| compound | space group | system | theory | result | experiment |
|---|---|---|---|---|---|
| RbK2CrO4 | No. 121 | - | r2SCAN+U | theoretical density 3.08 g/cm³ | - |
| 20-nm-thick Ca-doped Ga$_{17}$In$_{19}$N$_{36}$ | - | - | HSE06 multiphonon and radiative capture coefficients in Shockley-Read-Hall statistics | log10 of the SRH recombination lifetime -7.18 s | - |
| NBBF (NaBe$_{2}$(BO$_{3}$)F$_{2}$) | #155 | - | hybrid DFT (HSE06) | formation enthalpy -2.9 eV atom⁻¹ | - |
| KBiP2Se6 | P21 | - | r2SCAN+rVV10 | minimum optical phonon frequency at q = 0 25 cm-1; max. Gamma-point phonon frequency (incl. LO/TO splitting) 523 cm-1; average frequency of the IR-active modes 41 cm-1 | - |
| barium thulium tantalum oxide (Ba$_{14}$Tm$_{5}$TaO$_{24}$) | #148 | - | hybrid DFT (HSE06) | theoretical density 7.01 g/cm³; E$_{compound}$ − E$_{competing}$ phases 37 meV per atom | - |
| fluorite-type strontium fluoride | - | (110) biaxial strain, ε = +0.75% | DFT (PBEsol) | strain energy 0.444 meV per atom; average in-plane stress (σ$_{xx}$ + σ$_{yy}$)/2 (tensile > 0) 0.910 GPa | - |
| zinc-blende GaAs | F-43m | +1.5% shear strain between [110] and [001] | DFT (PBEsol) | lowest ω$_{opt}$(Γ) (< 0 if imaginary) 265.6 cm-1; κ$_{l}$,avg (300 K) 36.01 W/(m K); isotopically pure lattice thermal conductivity κ$_{pure}$ at 300 K, averaged over x, y and z 36.74 W/(m K) | unstrained GaAs (F-43m): thermal conductivity = 46 W/(m K) (typical value) |
| B1 hafnium nitride | - | - | DFT (PBEsol) | electronic mean free path ℓ at 300 K 6.034 nm | - |
| rock salt barium sulfide | #225 | - | revTPSS | V/N 33 Å3/atom | volume = 32.58 Å³/atom (diffraction) |
| Ag$_{4}$TeS$_{7}$ | #146 | - | DFT (PBEsol) | calculated bandgap 0.0 eV | - |
| BeTe | F-43m | +2.25% biaxial strain in the (001) plane, other dimensions held | PET-OMAD-S (machine-learned potential) | strain energy 9.052 meV per atom; average in-plane stress (σ$_{xx}$ + σ$_{yy}$)/2 (tensile > 0) 2.774 GPa | - |
| B2 HfRu | #221 | - | PBE+SOC | electronic density of states near the Fermi level (within about 0.2 eV) 0.231 states/eV per atom; average Fermi velocity 6.814 10⁵ m/s | - |